First-principles data

hexagonal GaN
functional: QSGW with the vertex
quasiparticle band gap from QSGW including vertex corrections: 3.84 eV
minimum direct band gap from QSGW with vertex corrections: 3.84 eV
experimental value: band gap = 3.4 eV (wurtzite, at Γ), band gap = 3.5 eV (wurtzite)